Calculated properties

When hexagonal GaCoHf (P6̄2m) is calculated with derived from a Pourbaix diagram (r2SCAN, with tabulated energies of ions and oxides), the maximum aqueous decomposition free energy per cobalt atom between −0.2 and 0.2 V at pH 14 is 8.326 eV.